Calculated properties

[HSE06 + spin-orbit coupling] tetragonal Ag2ZnSiTe4 [#82]: S (undoped, τ ∝ 1/DOS, 900 K) = -522 μV K⁻¹
[DFT (r2SCAN)] trigonal Tl3BiPa2O9 [#164]: hull distance = 63 meV atom⁻¹, E_coh = 5.38 eV/atom, theoretical density = 9.79 g/cm^3, ΔHf (incl. SOC) = -2.205 eV/atom
[DFT (PBEsol)] TaWCr2 [P4/mmm], Hf substituting for Ta, 25% Hf: density of states N(E) averaged over approximately EF ± 0.4 eV = 0.723 states/eV per atom
[DFT (r2SCAN)] hexagonal Y10Sn3Te3 [#189]: B0 = 64 GPa
[r²SCAN+rVV10 shifted to the HSE06 gap] tetragonal Cs3Cd2Br5Cl2 [#139]: n(0) = 1.82, electronic dielectric constant = 3.30, n at 589 nm = 1.87, Δn (long-wavelength limit) = 0.011, birefringence at 589 nm = 0.015, constringence = 20
[DFT (r2SCAN)] Ca2C4N4SeS3 [P1]: volume = 18 Å³ per atom
[MACE-MPA-0 (machine-learned potential)] rhombohedral Y2Zn17 [#166], -1.2% biaxial strain parallel to (0001): volume = 16 Å³ per atom [experiment: unstrained Y2Zn17 (R-3m): volume 16.07 Å³/atom (diffraction)]
[hybrid DFT (HSE06)] F-43m InP(110)/Fd-3m Ge(110) (remark: this method missed its lab check): Ec(InP) - Ec(Ge) = -0.18 eV [experiment: the interface of Ge with InP: conduction band offset 0.04 eV (in size, (110) face, amorphous Ge overlayer, photoemission)]
[r²SCAN+rVV10] cubic TeSe [#225]: Fermi-level density of states g(EF) in the presence of SOC = 0.52 per eV per atom
[r²SCAN + spin-orbit coupling] monoclinic C11H14O5 [#4]: valence-band spin-splitting energy = 0.00 meV, magnitude of the conduction-band spin splitting = 0.00 meV
[r²SCAN with HSE06 band edges] Ge7Si25 [P1], P on Ge's site, site 1a at 0.87 0.37 0.75: (+1/0) defect level above the top of the valence band = 1.04 eV, (+1/0) defect level below the bottom of the conduction band = 0.03 eV
[DFT (r2SCAN)] orthorhombic Ru3PtAl4 [#47]: DOS at the Fermi level = 0.49 per eV per atom